Cu2PtZn8 (Imm2) was studied in r²SCAN, where its closest Cu–Zn contact distance equals 2.44 angstrom, its nearest-neighbour spacing d(Zn–Zn) equals 2.52 angstrom and its closest Pt–Zn contact distance equals 2.61 angstrom.

MnPdAu2 (P4/mmm) was studied in r²SCAN, where its interband contribution to ε_2 at 0.5 eV equals 31, its interband contribution to ε_2 at 0.75 eV equals 25, its interband contribution to ε_2 at 1 eV equals 22, its interband contribution to ε_2 at 1.25 eV equals 20, its interband contribution to ε_2 at 1.5 eV equals 23 and its interband contribution to ε_2 at 2 eV equals 17.

Within r²SCAN, La2O2Sn3Y4 (I4/mmm) is found to have an oxygen electric field gradient (V_zz) of 0.04 ×10²¹ V/m², an O quadrupolar asymmetry parameter η_Q of 0.00, an abs(C_Q) for O of 0.026 MHz and a highest NQR transition frequency for O of 0.008 MHz.

Within r²SCAN, Fe3IrLa4Si4 (P-4m2) is found to have a net magnetic moment μ of 0.00 μB per atom.

A (110) slab of Ba3BiIrO9Ru (Cc) (terminated by BaBi1.5 (out of Ba2Bi2) over O, 2 O and 2 O, from the bulk band edges) was studied in HSE, where its surface electron affinity χ equals 2.06 eV.

Within GGA-PBEsol, Cs3FO4S (P-43m) (remark: doubtful) is found to have a harmonic average of the effective mass of holes over crystal directions of 2.564 mₑ.

Within r²SCAN, paraelectric LiNbO3 is found to have an abs(C_Q) for Nb of 4.18 MHz, a highest NQR transition frequency for Nb of 0.697 MHz, an oxygen electric field gradient (V_zz) of 1.11 ×10²¹ V/m², an O quadrupolar asymmetry parameter η_Q of 0.20, an abs(C_Q) for O of 0.690 MHz and a highest NQR transition frequency for O of 0.205 MHz. Experimentally, LiNbO3 (R3c) has a quadrupole coupling of 22.02 MHz (for Nb, for ⁹³Nb).

Y3Ir2Si4 (C2/m) was studied in r²SCAN, where its elastic constant C46 equals 0.7 GPa.

Within GGA-PBEsol, F6Mg2Sn (P-62m) (+1% strain along the [0001] axis, no transverse cell relaxation) is found to have a low-frequency dielectric constant of 13.7.

The (010) surface of Nb5Mo (Cmmm) (20.5 Å film) was studied in PBEsol+DMFT, where its calculated VBM–CBM gap equals 0.00 eV.

Within r²SCAN+U+rVV10, In4VCl6 (P4/mnc) is found to have an indium electric field gradient (V_zz) of -3.46 ×10²¹ V/m², an In quadrupolar asymmetry parameter η_Q of 0.97, an abs(C_Q) for In of 64.6 MHz, a highest NQR transition frequency for In of 9.89 MHz, a vanadium electric field gradient (V_zz) of -0.96 ×10²¹ V/m² and a V quadrupolar asymmetry parameter η_Q of 0.00.

C7H7BrOS (P212121) was studied in r²SCAN+rVV10, where its electron occupation of the 2p subshell per carbon atom equals 2.9, its centre of gravity of the occupied C 2p states with respect to the top of the valence band equals -4.79 eV, its electron occupation of the 1s subshell per hydrogen atom equals 0.7, its centre of gravity of the occupied H 1s states with respect to the top of the valence band equals -5.74 eV, its electron occupation of the 2p subshell per oxygen atom equals 4.8 and its centre of gravity of the occupied O 2p states with respect to the top of the valence band equals -2.70 eV.

Within MACE-MPA-0 (machine-learned potential), ReSi (P213) is found to have a wavenumber of the lowest-lying optical phonon at the Brillouin zone centre (negative if imaginary) of 114.8 cm-1.

Within r²SCAN, Gd6Ni2Sn (Immm) is found to have a formation enthalpy of -0.38 eV per atom.

La2GeO4(CO3) (P-1) was studied in r²SCAN, where its ν of the strongest IR band equals 1406 cm-1, its absolute infrared intensity of the most intense band equals 1821 km/mol, its ΣI_IR equals 9362 km/mol and its highest longitudinal-optic (LO) polar mode frequency equals 1518 cm-1.

Within vdW-DF-cx, a (010) slab of HNSr (Pnma) (9.7-Å-thick slab) is found to have a calculated VBM–CBM gap of 0.97 eV.